Formula, Symmetry, Case, Theory, Result, observed
NiSm2BaO5, "Immm, #71", -, r2SCAN+U, volume 14.4 Å³/atom, volume 14.36 Å³/atom (diffraction)
Ga2GeO4, Ama2, electrons, HSE06 with spin–orbit coupling, highest power factor over relaxation time (300 K) 18 ×10¹⁰ W/(m K² s); highest power factor over relaxation time (600 K) 40 ×10¹⁰ W/(m K² s); highest power factor over relaxation time (900 K) 53 ×10¹⁰ W/(m K² s), -